We ran r2SCAN on Nb6TcBi in Pm-3 and found that its volume per atom is 18 Å3/atom.

When Ca3Zn2Sb4 in C2/m, No. 12 is calculated with r²SCAN+rVV10, the volume per atom is 27 Å3/atom.

When CdIn4P4Se in R3m is calculated with r2SCAN, the volume per atom is 26 Å3/atom.

We ran PET-MAD-S 1.6 (machine-learned potential) on ordered Sr0.5Ca0.5Ag in Fm-3m, No. 225 and found that its volume per atom is 27 Å3/atom.

We ran LDA on MgZn3SeTe3 in R3m and found that its volume per atom is 27 Å3/atom.

When Zr3TiCo4Ge4 in Pm, No. 6 (+0.8% uniaxial deformation along [100]) is calculated with r2SCAN, the volume per atom is 15 Å3/atom.

We ran r2SCAN on YIr4Sn3Sb9 in P1, No. 1 and found that its volume per atom is 24 Å3/atom.

We ran HSE06 on Ag2Ga2S3Te in C2, No. 5 and found that its volume per atom is 24 Å3/atom.

We ran r2SCAN on VMoNi4 in C2/m, No. 12 and found that its volume per atom is 12 Å3/atom.

When Ca2AuAs in Fm-3m, No. 225 is calculated with r2SCAN, the volume per atom is 24 Å3/atom.

We ran r2SCAN on AgMnTeO6 in P-31c, No. 163 and found that its volume per atom is 12 Å3/atom.

When Hf6ON in R-3, No. 148 is calculated with r2SCAN, the volume per atom is 17 Å3/atom.

In experiments on C10H8BCl2N2 (P-1) at ambient pressure, the volume is 11.18 Å³/atom (100 K, diffraction). When C10H8BCl2N2 in P-1, No. 2 (at a pressure of 4 GPa) is calculated with r²SCAN+D3(BJ)-ATM, the volume per atom is 9 Å3/atom.

We ran r2SCAN on Sr3MoO6 in P21/c, No. 14 (at a pressure of 8 GPa) and found that its volume per atom is 14 Å3/atom.

In experiments on AgGaTe2 (I-42d), the volume is 29.51 Å³/atom (diffraction). When silver gallium telluride in R3m, No. 160 is calculated with r²SCAN+rVV10, the volume per atom is 31 Å3/atom.

When IBrCl2 in P-1, No. 2 (at a pressure of 2 GPa) is calculated with r²SCAN+D4, the volume per atom is 28 Å3/atom.